First-principles data

Ba₂ZnSe₃ in Pnma was studied in r2SCAN+rVV10, where its hole effective mass along c equals 0.82 m_0, its hole mass along the a-axis equals 0.98 m_0 and its hole eff. mass (b direction) equals 2.2 m_0.
Within r2SCAN, YZn₁₁Ga in C2/m is found to have a n(Ga 4p) per atom summed over filled states of 3.5 and an occupied Ga 4p band center relative to the Fermi level of -4.25 eV.
Within r2SCAN, Zr2Ti5Co2Pd in P4/mbm is found to have an ε1 at 633 nm of 0.42 and an ε″(633 nm) of 25.
Within r2SCAN, MgZn3Se2Te2 in Pm is found to have an electron effective mass m* of 0.15 m_0.
Ta₇Cr in Cmmm was studied in SevenNet-0 (machine-learned potential), where its cell volume per atom equals 18 Å³/atom.
RbBeCl3 in Cmc21 was studied in PBEsol, where its directional harmonic mean hole mass ⟨1/mh*⟩⁻¹ equals 1.915 m_0.
Ti₆N in P3̄1m (+1.5% (0001) biaxial strain) was studied in LDA, where its DOS within ~0.2 eV of EF equals 0.957 states/eV per atom.
Within B3LYP, huebnerite MnWO₄ is found to have an optical dielectric constant of 4.71. In the lab, it shows an electronic permittivity of 6.25 (monoclinic wolframite-type, single crystal, along c, 10 K, polarized infrared reflectivity).
In₃(PO₄)₂ in I4̄3d was studied in r2SCAN, where its wavenumber of the most intense infrared band equals 1037 cm^-1, its intensity of the strongest infrared line equals 3309 km/mol, its infrared intensity sum equals 10233 km/mol and its frequency of the highest polar LO mode equals 1112 cm^-1.
Ti₁₂NiZn₃ in P4/mmm was studied in r2SCAN, where its elastic stiffness constant C11 equals 147 GPa, its elastic stiffness constant C12 equals 82.2 GPa, its elastic stiffness constant C13 equals 94.0 GPa, its elastic stiffness constant C33 equals 162 GPa, its elastic stiffness constant C44 equals 45.8 GPa and its elastic stiffness constant C66 equals 55.6 GPa.
Within r2SCAN, Mg4PdIn in I4/mcm is found to have a Drude plasma frequency of 5.58 eV, a vF,rms of 8.53 ×10⁵ m/s, a ρλ of 14.5 ×10⁻¹⁶ Ω m², a lowest Drude plasma frequency of 5.16 eV, a largest intraband plasma frequency of 5.78 eV and a resistivity × MFP along the best axis of 13.8 ×10⁻¹⁶ Ω m².
Sr₂NiRhO₆ in P2₁/c was studied in r2SCAN+U, where its bulk/shear modulus ratio equals 2.51, its speed of longitudinal sound waves equals 6.13 km/s, its shear sound velocity equals 3.13 km/s, its vm equals 3.50 km/s, its TD equals 455 K and its κph,min equals 1.3 W/(m K).